First-principles data

## MgRhBi (P42/mnm, #136)
r²SCAN+rVV10 results
volume: 21 Å³ per atom

## La2AgAu3Ge4 (P-4m2, #115)
r2SCAN results
volume: 21 Å³ per atom

## NbRh2Al (P4/mmm, #123)
PET-OMat-S (machine-learned potential) results
volume: 15 Å³ per atom

## CrCoSi (P63/mmc, #194)
PBEsol results
volume: 11 Å³ per atom

## Zn2HgSe2Te (Cm, #8)
r²SCAN+rVV10 results
volume: 26 Å³ per atom

## ferroelectric orthorhombic zirconium dioxide, -0.5% (010) biaxial strain
PET-OMat-S (machine-learned potential) results
volume: 12 Å³ per atom
experiment: unstrained ZrO2 (Pca21): volume = 11.28 Å³/atom (diffraction)

## tantala (Ta2O5) (C2/m, #12)
r2SCAN results
volume: 18 Å³ per atom
experiment: Ta2O5 (Pmmm): volume = 12.73 Å³/atom (diffraction)

## Heusler NbRu2Al, +1% (001) biaxial strain
r²SCAN+D3(BJ) results
volume: 15 Å³ per atom
experiment: unstrained NbRu2Al (Fm-3m): volume = 14.43 Å³/atom (diffraction)

## Li4MnNp3Se8 (R-3m, #166)
r2SCAN results
volume: 23 Å³ per atom

## CsLiFeCrV2O9 (P21/m, #11)
r2SCAN results
volume: 15 Å³ per atom

## BaAgAuGeS4 (C2, #5)
r²SCAN+rVV10 results
volume: 24 Å³ per atom

## BaLa (P4/nmm)
r2SCAN results
volume: 50 Å³ per atom

## NaMg5CdInO8 (P-1, #2)
r2SCAN results
volume: 10 Å³ per atom

## Sn3WO6 (C2/c)
r²SCAN+rVV10 results
volume: 16 Å³ per atom

## potassium hexachloroniobate(V) (KNbCl6) (C2/c, #15)
r²SCAN+rVV10 results
volume: 26 Å³ per atom

## SrPd2AsP (I4/mmm, #139)
r2SCAN results
volume: 19 Å³ per atom

## Cu3V4O12 (Im-3, #204)
r²SCAN+U results
volume: 10 Å³ per atom

## Pb2S (C2/m, #12)
r²SCAN+rVV10 results
volume: 28 Å³ per atom

## Sc2Al (P63/mmc)
PBE+D3 results
volume: 20 Å³ per atom

## RbSrScCl6 (P-31c, #163)
r²SCAN+rVV10 results
volume: 32 Å³ per atom

## CaBi2Te4 (R-3m, #166)
HSE06+D3 results
volume: 32 Å³ per atom

## calcite calcium carbonate
LDA results
volume: 12 Å³ per atom
experiment: volume = 12.27 Å³/atom (diffraction)

## Ba2ZnGe (Fm-3m, #225)
MS1 results
volume: 33 Å³ per atom

## K2TiN2 (P-3m1, #164)
HSE06 results
volume: 18 Å³ per atom